[optB86b-vdW] orthorhombic Ag8GeS6 (remark: it relaxed far from the starting structure): ΔHf = -0.15 eV/atom [expt.: formation enthalpy -287.9 kJ/mol (powder, 298 K, EMF with Ag4RbI5 solid electrolyte)]
[DFT (r2SCAN)] cubic Ir2CuGe (Fm-3m): ΔHf = -0.09 eV/atom
[hybrid DFT (HSE06)] orthorhombic MnFe3Co2Pt4 (Pmm2) (remark: doubtful: it includes the strain energy of another functional's geometry): ΔHf = -0.42 eV/atom
[r²SCAN-L] hexagonal ScPd6Ge2 (P-62m): ΔHf = -0.51 eV/atom
[DFT (r2SCAN)] orthorhombic Ba28Al11 (Imm2): ΔHf = -0.12 eV/atom
[r²SCAN+rVV10] monoclinic KSbS2 (C2/c): ΔHf = -0.87 eV/atom
[DFT (r2SCAN)] Na3Lu(CO3)3 (Ama2): ΔHf = -2.13 eV/atom
[r²SCAN+rVV10] monoclinic Tl3LaSm2S6 (C2/m): ΔHf = -1.72 eV/atom
[r²SCAN+U] monoclinic Na3CoF7 (Cm): ΔHf = -2.45 eV/atom
[DFT (r2SCAN)] trigonal Li2Mg2W2O9 (P3c1): ΔHf = -2.58 eV/atom
[MACE-MPA-0 (machine-learned potential)] tetragonal MnFe4Co2Pd (I4/mmm): ΔHf = 0.09 eV/atom
[DFT (r2SCAN)] tetragonal VNi14Zn (P4/mmm): ΔHf = -0.07 eV/atom
[r²SCAN+rVV10] C5H5AgClN5O4 (P-1): ΔHf = -0.07 eV/atom
[r²SCAN+rVV10] triclinic C10H18CaO5 (P-1): ΔHf = -0.63 eV/atom
[DFT (r2SCAN)] triclinic GdZrO4 (P1): ΔHf = -3.37 eV/atom
[DFT (r2SCAN)] triclinic CaC2 (P-1): ΔHf = -0.14 eV/atom [expt.: CaC2 (C11, I4/mmm): formation enthalpy -59.8 kJ/mol (298 K)]